Calculated properties

rhombohedral SrMgSe2 (space group R-3m) by HSE06 hybrid DFT -> calculated band gap 3.18 eV
monoclinic Zr2NiPb (space group P21/m), on the lattice of Zr2NiGe by r2SCAN+rVV10 -> density of states within about 0.2 eV of the Fermi level 0.844 states/eV per atom
SrAg2Te2 (space group P-3m1), (10-11) surface, ending in Ag over Te by r2SCAN+rVV10 -> surface energy 0.34 J/m2
BaZrO3 (110)/NaInSe2 (10-14) by r2SCAN+rVV10 -> work of separation 0.701 J/m², shortest distance across 2.16 Å, interface dipole -0.586 eV
tetragonal BaMgBiH (space group P4/nmm), (101)-oriented surface, 8.4 Å film by HSEsol -> calculated smallest direct gap 1.722 eV
monoclinic CsScP2S7 (space group C2) by r2SCAN+rVV10 shifted to the HSE06 gap -> refractive index at long wavelengths 2.19, electronic permittivity 4.81, refractive index at 589 nm 2.29, birefringence at long wavelengths 0.107, birefringence at 589 nm 0.140, Abbe number 16
ErMg2 Laves phase, (10-10)-oriented surface, outermost layer Er2Mg, subsurface 2 Mg by r2SCAN meta-GGA -> tensile surface stress averaged over directions 0.5 N/m
orthorhombic Bi2OSe2 (space group Cmc21) by r2SCAN+rVV10 and r2SCAN -> strongest infrared line 289 cm-1, strongest infrared line's intensity 1263 km/mol, total infrared intensity 5077 km/mol, highest polar longitudinal frequency 483 cm-1
triclinic ordered HfS0.5Se1.5 (space group P-1) by r2SCAN+rVV10 (remark: without LO-TO splitting) -> highest zone-center phonon frequency 301 cm-1
triclinic BiZn2VO6 (space group P-1), hydrogen at an interstitial site, in the growth that favours it most by r2SCAN with HSE06 band edges -> formation energy with Fermi level at valence band top (charge +1) -1.58 eV, formation energy with Fermi level at valence band top (charge 0) 1.51 eV
monoclinic ordered RhGe0.25Si0.75 (space group Pm) by r2SCAN meta-GGA -> nearest neighbours (Rh–Si) 2.40 Å, nearest neighbours (Rh–Ge) 2.47 Å
monoclinic LaMnF7 (space group P21/c) by r2SCAN+U -> volume 14.7 Å³/atom
monoclinic TlZnCrSe3 (space group P21/m) by r2SCAN meta-GGA -> mean Bader basin volume (Tl) 31.3 Å³, mean Bader basin volume (Zn) 13.0 Å³, mean Bader basin volume (Cr) 11.2 Å³, mean Bader basin volume (Se) 30.1 Å³
monoclinic LiGe3SbTe5 (space group Cm), no spin by r2SCAN+rVV10 -> formation energy -0.22 eV/atom
trigonal PdTe2 (space group P-3m1), copper on the palladium site, 1 in 9 by DFT (PBEsol) -> density of states within about 0.4 eV of the Fermi level 0.466 states/eV per atom
FeSi-type RuSi, aluminum on the silicon site by DD-RSH-CAM -> transition level above valence band (0/-1) 0.01 eV, transition level below conduction band (0/-1) 0.49 eV
monoclinic KNiPuSe3 (space group P21/m) by r2SCAN+rVV10 -> states at Fermi level with spin-orbit coupling 0.62 per eV per atom
Bi2Te3-type In2Te3 (space group R-3m), +3% uniaxial strain along [11-20] by DFT-LDA (remark: doubtful: the result may owe much to the strain of another method's geometry) -> density of states within about 0.2 eV of the Fermi level 0.322 states/eV per atom
triclinic FeNbF6 (space group P-1) by r2SCAN+U -> volume 14.3 Å³/atom; vs observed: volume 14.52 Å³/atom (diffraction)
V2GaC (0001) on Ba2ZrO4 (001) by r2SCAN+rVV10 with HSE06 band edges (remark: this method failed a lab check: a barrier's change between two metals on one substrate) -> electron barrier 0.161 eV, hole barrier 4.45 eV
hexagonal BaSr2Y6O12 (space group P-6) by r2SCAN meta-GGA -> vibrational free energy (50 K) 52 meV/atom, vibrational free energy (100 K) 50 meV/atom, vibrational free energy (200 K) 39 meV/atom, vibrational free energy (298 K) 19 meV/atom, vibrational free energy (600 K) -81 meV/atom, vibrational free energy (1000 K) -272 meV/atom
monoclinic ordered Cd0.5Zn0.5Te (space group Cm) by r2SCAN+rVV10 -> non-polar reference's energy above the crystal 91.2 meV/atom
rhombohedral TiNb2Pt4Al (space group R-3m) by MS2 -> density of states within about 0.2 eV of the Fermi level 0.747 states/eV per atom
Ca3CrN4 (space group Pnma) by r2SCAN meta-GGA -> energy above hull 61 meV/atom, cohesive energy 4.73 eV/atom, density 3.50 g/cm³